Formula, Symmetry, experiment, Method, Result
InNiBi, F-43m, -, PBEsol+DMFT, electronic specific heat coefficient 3.192 mJ/(mol K²)
monoclinic Nb6C5, C2/m, -, r2SCAN, hull distance 0.0 meV/atom; energy of cohesion 7.67 eV atom⁻¹; density of states at the Fermi level 0.36 per eV per atom; unrenormalised electronic heat capacity coefficient 9.3 mJ/(mol K²); density 7.63 g/cc
tetragonal CoNi4Be8, "I4/mmm, No. 139", -, "r2SCAN, harmonic", "upper-to-lower edge frequency ratio of the lowest phonon band gap (r2SCAN, 1 if no gap) 1.32; zero-point vibrational energy (ZPVE) from the r2SCAN meta-GGA 71.5 meV/atom; r2SCAN vibrational entropy at 298 K 207 J/(mol K); volumetric lattice heat capacity CV/V at 298 K from r2SCAN harmonic phonons 3.62 MJ/(m³·K)"
rhombohedral Pd4GaAl3, "R3, No. 146", -, r2SCAN, hull distance 2 meV/atom; energy of cohesion 4.61 eV atom⁻¹; density of states at the Fermi level 0.25 per eV per atom; unrenormalised electronic heat capacity coefficient 4.80 mJ/(mol K²); density 8.27 g/cc
hexagonal TcOs, "P-6m2, No. 187", -, r2SCAN, hull distance 9 meV/atom; energy of cohesion 7.28 eV atom⁻¹; density of states at the Fermi level 0.70 per eV per atom; unrenormalised electronic heat capacity coefficient 3.28 mJ/(mol K²); density 16.99 g/cc; SOC-corrected formation energy -0.090 eV atom⁻¹
monoclinic C4H5LiO6, "P21, No. 4", -, r2SCAN+rVV10, S_vib(50 K) 19 J/(mol K); S_vib(100 K) 54 J/(mol K); S_vib(200 K) 122 J/(mol K); S_vib(298 K) 181 J/(mol K); S_vib(600 K) 334 J/(mol K); S_vib(1000 K) 486 J/(mol K)
cubic HfZrRu2, "Fm-3m, No. 225", -, r2SCAN, hull distance 1 meV/atom; energy of cohesion 6.95 eV atom⁻¹; density of states at the Fermi level 0.19 per eV per atom; unrenormalised electronic heat capacity coefficient 1.80 mJ/(mol K²); density 11.47 g/cc; SOC-corrected formation energy -0.795 eV atom⁻¹
In3Bi, P4/mmm, -, r2SCAN+rVV10, hull distance 60 meV/atom; energy of cohesion 2.58 eV atom⁻¹; density of states at the Fermi level 0.51 per eV per atom; unrenormalised electronic heat capacity coefficient 4.84 mJ/(mol K²); density 8.30 g/cc; SOC-corrected formation energy 0.036 eV atom⁻¹
monoclinic Y3Pd4In2, "C2/m, No. 12", -, r2SCAN, hull distance 74 meV/atom; energy of cohesion 4.56 eV atom⁻¹; density of states at the Fermi level 0.59 per eV per atom; unrenormalised electronic heat capacity coefficient 12.42 mJ/(mol K²); density 7.90 g/cc
orthorhombic Sr4GaSn3, "Pmm2, No. 25", -, r2SCAN, hull distance 15 meV/atom; energy of cohesion 3.21 eV atom⁻¹; density of states at the Fermi level 0.27 per eV per atom; unrenormalised electronic heat capacity coefficient 5.04 mJ/(mol K²); density 4.74 g/cc; SOC-corrected formation energy -0.740 eV atom⁻¹
cubic La12Ni6Au, "Im-3, No. 204", -, r2SCAN, hull distance 4 meV/atom; energy of cohesion 4.42 eV atom⁻¹; density of states at the Fermi level 0.82 per eV per atom; unrenormalised electronic heat capacity coefficient 36.9 mJ/(mol K²); density 7.15 g/cc; SOC-corrected formation energy -0.289 eV atom⁻¹
trigonal CaAg2Te2, "P-3m1, No. 164", -, PET-OMAD-S (machine-learned potential), lowest zone-center optical phonon frequency (negative if imaginary) 41.91 cm⁻¹; directionally averaged linear coefficient of thermal expansion (CTE) at 300 K 20.78 ppm/°C; in-plane (⊥ c) coefficient of linear thermal expansion at 300 K 13.07 ppm/°C; αc at 300 K 36.20 ppm/°C; Grüneisen coefficient at a temperature of 300 K 1.927; CP(T = 300 K) 126.40 J/(mol K)
rhombohedral RhPt, "R-3m, No. 166", -, PBEsol+DMFT, electronic specific heat coefficient 9.398 mJ/(mol K²)
orthorhombic YSc2Zr, "Amm2, No. 38", -, r2SCAN, hull distance 92 meV/atom; energy of cohesion 4.38 eV atom⁻¹; density of states at the Fermi level 1.36 per eV per atom; unrenormalised electronic heat capacity coefficient 12.80 mJ/(mol K²); density 4.31 g/cc
SnS2, R-3m, SnS2 (P-3m1): heat capacity 70.12 J/(mol K) (298 K), r2SCAN+rVV10, "CV,m at 50 K 15.9 J/(mol K); CV,m at 100 K 37.8 J/(mol K); CV,m at 200 K 60.6 J/(mol K); CV,m at 298 K 67.8 J/(mol K); CV,m at 600 K 72.9 J/(mol K); CV,m at 1000 K 74.1 J/(mol K)"
tetragonal Mn2Fe3Zn, "P4/mmm, No. 123", -, r2SCAN, hull distance 132 meV/atom; energy of cohesion 3.57 eV atom⁻¹; density of states at the Fermi level 0.45 per eV per atom; unrenormalised electronic heat capacity coefficient 6.42 mJ/(mol K²); density 7.38 g/cc
orthorhombic Ta14WFe, "Cmmm, No. 65", -, r2SCAN, hull distance 43 meV/atom; energy of cohesion 7.74 eV atom⁻¹; density of states at the Fermi level 1.01 per eV per atom; unrenormalised electronic heat capacity coefficient 38.2 mJ/(mol K²); density 16.48 g/cc; SOC-corrected formation energy 0.008 eV atom⁻¹
tetragonal Ba2Ir3PdSn4, "P-4m2, No. 115", -, r2SCAN, hull distance 20 meV/atom; energy of cohesion 4.80 eV atom⁻¹; density of states at the Fermi level 0.67 per eV per atom; unrenormalised electronic heat capacity coefficient 15.7 mJ/(mol K²); density 10.06 g/cc; SOC-corrected formation energy -0.534 eV atom⁻¹
rocksalt SrO, -, "linear thermal expansion coefficient 13.9 10⁻⁶/K (293 to 1473 K), Grüneisen parameter 1.743 (rock salt, 298 K, thermodynamic, from expansion, bulk modulus and heat capacity), heat capacity 10.762 cal/(mol K) (298 K), standard entropy 54.4 J/(mol K) (298.15 K, evaluated compilation)", PET-OMAD-S (machine-learned potential), directionally averaged linear coefficient of thermal expansion (CTE) at 300 K 12.75 ppm/°C; Grüneisen coefficient at a temperature of 300 K 1.512; CP(T = 300 K) 46.00 J/(mol K); standard entropy at 298.15 K 56.62 J/(mol K)
tetragonal MgRh2Al, "P4/mmm, No. 123", -, PET-OMAD-S (machine-learned potential), standard entropy at 298.15 K 105.28 J/(mol K)
tetragonal SiOS, "I41/a, No. 88", -, "r2SCAN, quasi-harmonic to first order, at constant pressure, with the electrons' part, if any", heat capacity at constant pressure at 300 K (r2SCAN) 53.1 J/(mol K)
monoclinic Sr4Ni3C5, "C2/m, No. 12", -, PBEsol+DMFT at 600 K with a fixed double counting, magnetic-ion share of the DMFT DOS at the gap edge where that share is smaller (0 if gapless or if a wide band sets the gap) 0.00 %; electronic heat capacity coefficient by DMFT 7.8 mJ/(mol K²)
rhombohedral Sr2CuO2I, "R-3m, No. 166", -, r2SCAN, lowest zone-center optical phonon frequency (negative if imaginary) 53.75 cm⁻¹; directionally averaged linear coefficient of thermal expansion (CTE) at 300 K 11.32 ppm/°C; Grüneisen coefficient at a temperature of 300 K 1.102; CP(T = 300 K) 134.22 J/(mol K); standard entropy at 298.15 K 199.20 J/(mol K)
orthorhombic Pt2Co5Cu, "Cmmm, No. 65", -, PBEsol+DMFT, electronic specific heat coefficient 102.56 mJ/(mol K²)